Within r²SCAN, Hf2V3Al (space group R-3m) is found to have an average spin moment per V atom including induced moments of 1.5 μB.
Within r²SCAN, orthorhombic Ca6Ga2Al (space group Immm, No. 71) is found to have a plasma frequency of 2.09 eV, an rms Fermi velocity ⟨v_F²⟩^(1/2) of 2.63 ×10⁵ m/s, a ρλ of 34.9 ×10⁻¹⁶ Ω m², a minimum plasma frequency of 1.73 eV, an ωp,max of 2.66 eV and a best-axis ρλ of 28.6 ×10⁻¹⁶ Ω m².
orthorhombic Sr3Al2Ge2 (space group Immm, No. 71) was studied in r²SCAN, where its ⟨q_Bader⟩(Sr) equals 1.33 e, its ⟨q_Bader⟩(Al) equals 0.31 e and its ⟨q_Bader⟩(Ge) equals -2.30 e.
Within LDA, tetragonal Cr3Ni2 (space group P4/mmm, No. 123) (remark: doubtful: it relaxed to a cell whose proportions differ from the given one's by over 8%) is found to have a lowest optical phonon frequency at Γ (imaginary shown as negative) of 86.84 cm^-1.
Within HSE, SrPdF5 (space group C2/c) is found to have a calculated VBM–CBM gap of 2.86 eV.
tetragonal Nb5Mo (space group P4/mmm, No. 123) was studied in GGA-PBEsol, where its (ρλ)_ab equals 4.834 10⁻¹⁶ Ω m², its c-axis resistivity–mean free path product equals 6.252 10⁻¹⁶ Ω m², its Hill-averaged Poisson ratio equals 0.396, its polycrystalline longitudinal sound velocity equals 5.294 km/s, its isotropic aggregate VS equals 2.198 km/s and its Debye characteristic temperature from elastic data equals 287.5 K.
rhombohedral potassium hexafluoroarsenate (space group R-3, No. 148) was studied in SevenNet-0 (machine-learned potential), where its formation energy from the elements equals -2.39 eV per atom.
monoclinic Zr2IrGa3 (space group Cm, No. 8) was studied in r²SCAN, where its n(Zr 4d) per atom summed over filled states equals 3.0, its centre of gravity of the occupied Zr 4d states with respect to the Fermi energy equals -2.31 eV, its n(Ir 5d) per atom summed over filled states equals 8.0, its centre of gravity of the occupied Ir 5d states with respect to the Fermi energy equals -3.02 eV, its n(Ga 4s) per atom summed over filled states equals 1.0 and its centre of gravity of the occupied Ga 4s states with respect to the Fermi energy equals -7.27 eV.
ε-tetramanganese nitride (at 12 gigapascals) was studied in PBEsol+DMFT, where its calculated VBM–CBM gap equals 0.00 eV.
trigonal CsEu(SO4)2 (space group P-3, No. 147) was studied in r²SCAN, where its ⟨q_Bader⟩(Cs) equals 0.93 e, its ⟨q_Bader⟩(Eu) equals 2.25 e, its ⟨q_Bader⟩(S) equals 4.10 e and its ⟨q_Bader⟩(O) equals -1.42 e.
Within r²SCAN, TiPd4Al3 (space group R-3m) is found to have a volume-normalised absorption cross-section of a small spherical particle in water over 400–700 nm of 21 μm²/μm³ and a volume-normalised absorption cross-section of a small spherical particle in water over 700–1350 nm of 5.3 μm²/μm³.
YPdIn4 (space group Cmcm) was studied in r²SCAN, where its DOS(EF) equals 0.26 per eV per atom.
Within r2SCAN+U, hexagonal KV3Si2O9 (space group P63/mmc, No. 194) is found to have a largest atomic magnetic moment of 1.47 μB, a spontaneous magnetization of 0.00 T and an energetic preference for ferromagnetism over the lowest-lying alternative ordering of -5 meV per magnetic atom.
Within r²SCAN, monoclinic Cu4Ag3 (space group C2/m, No. 12) is found to have an ε1 at 633 nm of -12 and an imaginary part of the dielectric function at 633 nm of 5.2.
orthorhombic La3Ti2O4N3 (space group Immm, No. 71) was studied in r²SCAN, where its calculated VBM–CBM gap equals 1.29 eV.
the a-HfO2/crystalline AuNb interface, interfacial oxygen 2 nm⁻² was studied in r2SCAN with HSE06 band edges (remark: a learned potential made the glass; doubtful), where its p-type barrier height equals 3.824 eV.
Within r²SCAN, monoclinic Y3Cu2Ga4 (space group C2/m, No. 12) is found to have an Y 4d PDOS at EF (states/eV/Y atom) of 0.71, a Cu 3d PDOS at EF (states/eV/Cu atom) of 0.10, a Ga 4s PDOS at EF (states/eV/Ga atom) of 0.016 and a Ga 4p PDOS at EF (states/eV/Ga atom) of 0.25.
Within r2SCAN-L, monoclinic Ba3Ta2Se9 (space group P21/c, No. 14) is found to have a cell volume per atom of 29.2 Å^3/atom. In experiments on it, the volume is 28.37 Å³/atom (273 K, diffraction).
trigonal Pd2AuTe6 (space group P-31m, No. 162) (ordered P-31m structure with 33% unlike-atom pairs) was studied in OFR2 (remark: doubtful: it includes the strain energy of another functional's geometry), where its formation energy from the elements equals -0.26 eV per atom.
Within r2SCAN+rVV10, tetragonal HgZnSiSe4 (space group I-4, No. 82) is found to have a volumetric mass density of 5.93 g/cc and a cohesion energy of 3.10 eV per atom.
Within r2SCAN+rVV10, Pm-3m TiIr3(111) on Pm-3m HoTl(111) is found to have an interfacial work of separation of 3.47 J/m^2, a shortest distance across the interface of 2.81 angstrom and a ΔΦ (TiIr3 relative to HoTl) of 1.05 eV.
Within r2SCAN+DMFT at 600 K with a fixed double counting, paramagnetic, monoclinic Li3Ca2Ni3N3 (space group P2/m, No. 10) (double counting: fixed, bands: r2scan, kelvin: 600) is found to have a band gap of the paramagnetic state from DMFT of 0.0 eV, a largest dynamically screened local magnetic moment along a single axis in the paramagnetic phase (DMFT) of 0.28 μB and a largest DMFT instantaneous local moment m_inst along the spin quantisation axis of 1.04 μB.
Cu2CoGaO4 (space group P-3m1) was studied in r2SCAN+U, where its formation energy from the elements equals -1.31 eV per atom.
Within r²SCAN, tetragonal VPdAl2 (space group P4/mmm, No. 123) is found to have an unscreened Drude plasma energy of 2.92 eV, a smallest eigenvalue of the unscreened plasma frequency tensor of 2.59 eV, a ħω of the lowest plasmon of 17.56 eV, a solar absorptivity of the opaque material of 44 %, a visible light transmittance of a 10 nm film of 17 % and a width of the hyperbolic frequency range of 0.00 eV.